Calculated properties

Within DFT-r2SCAN, CaScCu2Si2 (P-3m1) is found to have a bare plasma frequency ωpl of 3.61 eV, a √⟨v_F²⟩ of 4.23 ×10⁵ m/s, a resistivity–mean free path product (ρλ) of 18.8 ×10⁻¹⁶ Ω m², a ħω_p,min of 3.02 eV, a max. plasma freq. of 3.87 eV and a ρλ product along the best axis of 17.5 ×10⁻¹⁶ Ω m².

BiSb3Te6 (No. 166) was studied in DFT-HSE06, where its calculated direct gap Eg^dir equals 0.52 eV and its calculated band gap including spin-orbit coupling equals 0.10 eV. Measurements on BiSb3Te6 (alloy, R-3m) find a band gap of 0.17 eV (FTIR absorption edge).

LaCuSn (P63/mmc) was studied in HSE06+SOC, where its thermopower of the undoped material at 600 K assuming DOS-proportional scattering equals 13 μV K⁻¹ and its thermopower of the undoped material at 900 K assuming DOS-proportional scattering equals 23 μV K⁻¹.

The (11-20) surface of LuSF (No. 166) (d_slab = 5.8 Å) was studied in DFT-r2SCAN, where its VBM depth below vacuum equals 5.30 eV.